ilmenite nickel titanium trioxide, uniaxial strain ε = +3% along [1-100] by r²SCAN0 (remark: not the ground state) -> maximum local spin moment 1.768 μB; vs experiment: unstrained NiTiO3 (R-3): ordered moment 2.3 μB (for Ni, neutron diffraction)
monoclinic Ge1 N4 Si1 Zn2 (P21, No. 4), C(N) defect, site 2a: 0.44 0.87 0.39 by r²SCAN with HSE06 band edges -> zero-phonon energy for electron capture at a centre of charge 0 2.36 eV, relaxation energy E_rel (electron capture, initial charge 0) 0.56 eV, average phonon energy for electron capture in charge state 0 64 meV, HR factor S, lower limit (e⁻ capture, charge state 0) 8.7, classical CC-diagram barrier to nonradiative electron trapping by a defect of charge 0 1.47 eV, peak photon energy emitted if electron capture by the 0 charge state is radiative 1.80 eV
Ca2Au4Zn3Ga (P-4m2) by r2SCAN meta-GGA -> minimum Au–Zn interatomic distance 2.49 Å, minimum Au–Ga interatomic distance 2.59 Å, minimum Ca–Zn interatomic distance 3.35 Å
B2 NiMn (Pm-3m), +1.6% uniaxial strain along [110], other dimensions held by r2SCAN meta-GGA -> average nearest-neighbour interatomic distance 2.531 Å, distance from nickel to the closest atom in its first coordination shell 2.531 Å, longest center-to-vertex distance in the Ni coordination polyhedron 2.558 Å
monoclinic B3 Bi1 Cd4 O10 (Cm, No. 8) by r2SCAN meta-GGA -> n(B 2p) per atom summed over filled states 1.1, DOS-weighted average of E − E_VBM over occupied B 2p states -4.96 eV, n(O 2p) per atom summed over filled states 5.1, DOS-weighted average of E − E_VBM over occupied O 2p states -3.26 eV
orthorhombic Co1 Ti1 Zn1 (Cmcm, No. 63) by r2SCAN meta-GGA -> second-order elastic constant C44 77.9 GPa, second-order elastic constant C55 109 GPa, second-order elastic constant C66 61.6 GPa
tetragonal Ge1 Se1 Sn1 Te1 (P4mm, No. 99) by r2SCAN meta-GGA (remark: without LO-TO splitting) -> maximum zone-center phonon frequency (no LO-TO splitting) 185 1/cm
orthorhombic Al1 Ni2 Y2 (Immm, No. 71), in the Er2Ni2Al lattice by DFT (PBEsol) -> lowest optical-branch frequency at the BZ center (negative for an imaginary mode) 131.5 1/cm
rhombohedral Ga1 In1 Se3 (R3m, No. 160) by r²SCAN+rVV10 -> energy of exfoliation 20.6 meV Å⁻²
orthorhombic La1 Na1 O6 Pt2 (Pmn21, No. 31), pH: 7 by a Pourbaix diagram (r²SCAN, with tabulated energies of ions and oxides) -> energy above the Pourbaix hull at pH = 7 and E = 1.23 V 0.22 eV/atom, proportion of atoms other than O and H forming aqueous or gaseous species at 1.23 V and pH 7 50 %, PBR based on oxygen-containing solid products (pH 7, 1.23 V) 0.5
Pnma NiGe(001) on I-4 Cu2ZnSnS4(100) by r²SCAN+rVV10 -> shortest interatomic distance across the interface 2.21 Å, interface dipole Δ -0.52 eV
RbCr3Se3 (P63/m) by r2SCAN meta-GGA -> Weiss constant θ -1460 K, maximum magnon propagation speed 74 km s⁻¹, slowest magnon speed 9.7 km s⁻¹
rhombohedral F6 Rh1 Zn1 (R-3, No. 148) by r²SCAN shifted to the HSE06 gap -> theoretical optical absorption onset relative to Eg 0.05 eV, photon energy hν at the 10 per micron onset of direct absorption 2.33 eV, direct optical absorption coefficient α at λ = 589 nm 0.00 per μm, maximum theoretical PV efficiency for a 0.5-micrometer-thick absorber (direct absorption only) 10.1 %
Y3Sc3NiTe2 (P-62m), (10-10) surface, ending in Y over Te by r2SCAN meta-GGA -> mean tensile surface stress (τ11 + τ22)/2 0.1 N/m
Hg4SeS3 (Pmn21) by r²SCAN+rVV10 -> atomic volume 26.4 Å3/atom
cubic Hf1 Mn3 Rh4 (Im-3m, No. 229) by r2SCAN meta-GGA -> magnetic moment per atom 1.70 μB/atom
La3NOS2 (C2/m) by r²SCAN+D4 (remark: doubtful) -> orientationally averaged effective hole mass (harmonic average) 3.166 m₀
hexagonal Ge1 Mn3 Nb2 (P63/mmc, No. 194) by r2SCAN meta-GGA -> volumetric mass density 7.97 g/cc, energy relative to competing phases 16 meV per atom, crystal binding energy relative to isolated atoms 4.64 eV/atom, density of states at the Fermi level 0.66 per eV per atom
cubic La1 Os4 Sb12 (Im-3, No. 204) by PBE+D3 -> compressional wave velocity vp 4.40 km s⁻¹, transverse speed of sound 2.43 km s⁻¹, ΘD 278 K; vs experiment: Debye temperature 270 K (single crystal, calorimetric, relaxation calorimetry)
orthorhombic C3 Cr2 V2 (Cmcm, No. 63) by r2SCAN meta-GGA -> volumetric mass density 6.12 g/cc, energy relative to competing phases 81 meV per atom, crystal binding energy relative to isolated atoms 5.86 eV/atom, density of states at the Fermi level 0.53 per eV per atom
tetragonal Al24 Cr1 Ti7 (P4/mmm, No. 123), double counting: fixed, bands: pbesol, kelvin: 600 by PBEsol+DMFT at 600 K with a fixed double counting -> share of the density of states projected onto magnetic ions at the poorer gap edge in dynamical mean-field theory (0 if there is no gap or a wide band sets it) 0.00 %
monoclinic Li2 O4 Rb2 Th1 (C2/m, No. 12), +0.75% isotropic strain within the (010) plane by HSE06 hybrid DFT -> theoretical Eg^dir 5.104 eV
Ta3B2 (P4/mbm) by OFR2 -> ΔEf -0.70 eV/atom
Ag7As (Fm-3m) by r2SCAN meta-GGA -> unscreened plasma energy of the conduction electrons 6.06 eV, plasmonic FOM (−Re ε/Im ε) at 633 nm 1.2, percentage of solar radiation absorbed by an opaque slab 25 %, luminous transmittance T_lum for a 10 nm thin film 30 %, average interband ε₂ between 800 and 2500 nm 48
monoclinic Ba5 I5 Sn1 (C2/m, No. 12) by r2SCAN meta-GGA -> volumetric mass density 4.48 g/cc, energy relative to competing phases -3 meV per atom, crystal binding energy relative to isolated atoms 3.45 eV/atom, density of states at the Fermi level 0.35 per eV per atom
rhombohedral Al3 Rh1 Y2 (R-3m, No. 166) by r2SCAN meta-GGA -> real relative permittivity (n² − k²) at 633 nm -8.1, imaginary permittivity ε″ at 633 nm 16
trigonal Rb2 Sb2 Se6 Sn1 (P-3, No. 147) by r²SCAN+rVV10 -> average electron effective mass 0.52 m₀
NaTaF6 (Fm-3m) by r2SCAN meta-GGA -> energy separation ΔE to the next valence band 0.00 eV
monoclinic Cl1 Cs5 F4 (C2/m, No. 12) by r²SCAN+rVV10 -> minimum Cs–F interatomic distance 2.92 Å, minimum Cs–Cl interatomic distance 3.28 Å
rhombohedral Cl1 Cs1 Rb1 (R3m, No. 160), spin-orbit: if heavy by r2SCAN meta-GGA -> electron-phonon resistivity at 300 K along the direction of highest conductivity 8.67 micro-ohm cm, ρ_max/ρ_min over crystal directions 112.34, Ziman resistivity ρe-ph at T = 77 K (r²SCAN plus SOC correction, if any) 2.97 micro-ohm cm, temperature coefficient of the phonon-limited resistivity at 300 K (r2SCAN, with any spin-orbit correction) 0.339 % per K, Drude momentum relaxation time of electrons at 300 K in r2SCAN, with any spin-orbit coupling correction included 83.8 fs, plasma frequency (r2SCAN, with any SOC correction) 2.12 eV
tetragonal Al1 Ga1 S4 Sr1 (P4/nbm, No. 125), temperature: 600 K by r2SCAN meta-GGA -> v_median of heat carriers along the axis of largest κ 3.1 km s⁻¹, median heat-carrier lifetime in the most thermally conductive direction 2.1 ps
amorphous Ga–O (40 at.% Ga and 60 at.% O), Hf(Ga) defect, site average by HSE06 hybrid DFT (remark: this method failed its lab check; a learned potential made the glass; the carrier often lies away from the defect; often metastable) -> (1+/1-) thermodynamic transition level above the valence band edge 3.85 eV, (1+/1-) thermodynamic transition level below the conduction band edge -0.11 eV